{"compound": "O2PtZn", "space_group": "No. 131", "method": "r²SCAN, quasi-harmonic to first order, at constant pressure, with the electrons' part, if any", "heat capacity at constant pressure at 300 K (r2SCAN) [J/(mol K)]": 78.0}
{"compound": "Cu2CdSnSe3S", "space_group": "Cm", "method": "r2SCAN", "50 K vibrational entropy [J/(mol K)]": 49.6, "100 K vibrational entropy [J/(mol K)]": 124.8, "200 K vibrational entropy [J/(mol K)]": 236.0, "298 K vibrational entropy [J/(mol K)]": 310.4, "600 K vibrational entropy [J/(mol K)]": 445.6, "1000 K vibrational entropy [J/(mol K)]": 547.2}
{"compound": "Au6TiY2", "space_group": "No. 191", "method": "PBEsol+DMFT", "electronic specific heat coefficient Cel/T [mJ/(mol K²)]": 23.400}
{"compound": "Ce2Th3PaP6", "space_group": "C2/m", "method": "r2SCAN", "E_hull [meV per atom]": 17, "cohesive energy (E_coh) [eV per atom]": 6.07, "DOS(EF) [per eV per atom]": 0.74, "unrenormalized Sommerfeld coefficient γ0 [mJ/(mol K²)]": 20.9, "volumetric mass density [g cm⁻³]": 7.76, "heat of formation with spin-orbit effects included [eV per atom]": -1.706}
{"compound": "ScRh3C", "space_group": "Pm-3m", "method": "r2SCAN", "isochoric molar heat capacity at 50 K [J/(mol K)]": 32.0, "isochoric molar heat capacity at 100 K [J/(mol K)]": 70.0, "isochoric molar heat capacity at 200 K [J/(mol K)]": 98.5, "isochoric molar heat capacity at 298 K [J/(mol K)]": 110.0, "isochoric molar heat capacity at 600 K [J/(mol K)]": 120.5, "isochoric molar heat capacity at 1000 K [J/(mol K)]": 123.0}
{"compound": "Am2ClF6", "space_group": "No. 12", "method": "r2SCAN", "E_hull [meV per atom]": 89, "cohesive energy (E_coh) [eV per atom]": 4.75, "DOS(EF) [per eV per atom]": 0.50, "unrenormalized Sommerfeld coefficient γ0 [mJ/(mol K²)]": 10.53, "volumetric mass density [g cm⁻³]": 7.72, "heat of formation with spin-orbit effects included [eV per atom]": -3.570}
{"compound": "B1 niobium carbide", "system": "spin-orbit: if heavy", "method": "r²SCAN with the coupling to phonons", "Sommerfeld coefficient γ (r2SCAN, SOC-corrected where applicable) [mJ/(mol K²)]": 3.30, "observed": "Sommerfeld coefficient 3 mJ/(mol K²) (from the normal state's heat capacity, on a pressed powder)"}
{"compound": "Ti2MnRh2CuAl2", "space_group": "P-4m2", "method": "r2SCAN", "E_hull [meV per atom]": 0.0, "cohesive energy (E_coh) [eV per atom]": 5.02, "DOS(EF) [per eV per atom]": 0.31, "unrenormalized Sommerfeld coefficient γ0 [mJ/(mol K²)]": 5.76, "volumetric mass density [g cm⁻³]": 7.30}